First-principles data

We ran r2SCAN+rVV10 on LaCuTe2 (#113) and found that its electron eff. mass (ab plane) is 0.53 m_0 and its m_e*[001] is 0.32 m_0.
We ran RPA+ on r2SCAN's orbitals on diffusion of interstitial germanium in CdTe (zinc-blende, q=+2) (remark: this method missed its lab check) and found that its 3D migration barrier is 0.92 eV.
We ran r2SCAN+rVV10 with HSE06 band edges on Ga vacancy in CuAu-I ordered InGaAs2 (P-4m2) (remark: further charges may be stable) and found that its zero-phonon line (ZPL) for hole capture at q = -3 is 0.48 eV, its relaxation energy for hole capture in charge state -3 is 0.07 eV, its peak emission energy E_em for hole capture at charge -3 (if radiative) is 0.40 eV and its FWHM at 300 K of the luminescence from hole capture by a centre of charge -3 is 0.15 eV.
We ran r2SCAN meta-GGA on Mg3MoPt12 (#123) and found that its enthalpy of formation is -0.56 eV/atom.
We ran r2SCAN meta-GGA on GdSb2O4I (#123) and found that its effective hole mass parallel to the ab plane is 0.47 m_0.
Experimentally, Hf (P63/mmc) has a band gap of 0 eV (a metal, no gap). We ran DFT (PBEsol) on Hf (#166) and found that its calculated band gap E_g is 0.00 eV.
We ran BEEF-vdW on CdCN2 (#166) and found that its calculated width of the largest electronic gap close to E_F is 2.337 eV and its calculated E_LUMO − E_HOMO is 2.337 eV.
When Ni5Cu3In4 (#156) (16 GPa) is calculated with SCAN, the calculated band gap E_g is 0.00 eV.
When Pd14InGa (P4/mmm) is calculated with r2SCAN meta-GGA, the imaginary part of the interband dielectric function at 0.5 eV is 88, the imaginary part of the interband dielectric function at 0.75 eV is 67, the imaginary part of the interband dielectric function at 1 eV is 46, the imaginary part of the interband dielectric function at 1.25 eV is 34, the imaginary part of the interband dielectric function at 1.5 eV is 28 and the imaginary part of the interband dielectric function at 2 eV is 18.
We ran r2SCAN with HSE06 band edges on Au vacancy in ZrAuIn (F-43m) (in the growth that favours it most) and found that its charge-state 0 formation energy (E_F at the VB maximum) is 2.58 eV and its charge-state -1 formation energy (E_F at the VB maximum) is 2.63 eV.
We ran r2SCAN+rVV10 on a-Ta18.3Sc14.4O67.3 (remark: a learned potential made the glass) and found that its average BEC of O is -2.46 e, its average BEC of Sc is 4.00 e and its average BEC of Ta is 5.91 e.
When Mg on K's site in K2MgH4 (I4/mmm) is calculated with r2SCAN with HSE06 band edges, the zero-phonon line (ZPL) for hole capture at q = 0 is 3.32 eV, the relaxation energy for hole capture in charge state 0 is 1.28 eV, the peak emission energy E_em for hole capture at charge 0 (if radiative) is 2.04 eV and the FWHM at 300 K of the luminescence from hole capture by a centre of charge 0 is 0.79 eV.
When W2VSnS8 (#44) is calculated with r2SCAN+D3(BJ), the atomic volume is 19.0 Å3/atom.
When CoMn2Te4 (#12) is calculated with r2SCAN meta-GGA, the tellurium 5p occupation number per atom is 4.5 and the occupied Te 5p band centre relative to E_F is -3.34 eV.
We ran r2SCAN meta-GGA on KNa2P3O6N3H3·2H2O (#2) and found that its formation energy relative to the convex hull is 62 meV/atom, its cohesive energy E_c is 4.29 eV/atom and its D_calc is 2.33 g/cc.
We ran r2SCAN+rVV10 on a-Al30Ge5.1B3.9O61 (remark: a learned potential made the glass) and found that its material density is 3.41 g/cc.
We ran r2SCAN+U on NiSc2O4 (#36) (remark: the magnetic order is undecided) and found that its largest atom-resolved magnetic moment is 1.69 Bohr magnetons, its magnetization is 0.32 T and its E(lowest non-FM order) − E(FM) is 0.0 meV per magnetic atom.
We ran r2SCAN meta-GGA on alpha-Dy2Si2O7 and found that its mean Bader charge on dysprosium atoms is 2.28 e, its mean Bader charge on silicon atoms is 3.31 e and its mean Bader charge on oxygen atoms is -1.60 e.
We ran r2SCAN+rVV10 on AgPb5Cl12 (#12) and found that its silver 4d occupation number per atom is 9.5, its centroid of the occupied Ag 4d PDOS (E_VBM = 0) is -3.05 eV, its lead 6s occupation number per atom is 2.0, its centroid of the occupied Pb 6s PDOS (E_VBM = 0) is -6.12 eV, its lead 6p occupation number per atom is 1.2 and its chlorine 3p occupation number per atom is 5.5.
When Sn2(PO4)Cl (#40) is calculated with r2SCAN meta-GGA, the d_NN(P–O) is 1.53 Å, the d_NN(Sn–O) is 2.15 Å and the d_NN(Sn–Cl) is 3.03 Å.
We ran r2SCAN meta-GGA on KLaZrO4 (#113) and found that its formation energy relative to the convex hull is 3 meV/atom, its cohesive energy E_c is 6.44 eV/atom and its D_calc is 4.92 g/cc.
We ran HSE06 hybrid DFT on spinel CuAl5S8 and found that its calculated minimum vertical gap between the valence and conduction bands is 2.51 eV.
When CaNb(PO4)2 (#12) is calculated with r2SCAN meta-GGA, the niobium 4d occupation number per atom is 2.8, the centroid of the occupied Nb 4d PDOS (E_VBM = 0) is -5.00 eV, the phosphorus 3p occupation number per atom is 1.0, the centroid of the occupied P 3p PDOS (E_VBM = 0) is -7.74 eV, the oxygen 2p occupation number per atom is 5.0 and the centroid of the occupied O 2p PDOS (E_VBM = 0) is -5.55 eV.
When fcc Au(111)/trigonal Sb2Te(0001) is calculated with r2SCAN+rVV10, the work of separation W_sep is 1.08 J/m^2, the minimum interfacial distance is 2.67 Å and the work function difference (Au minus Sb2Te) is 0.964 eV.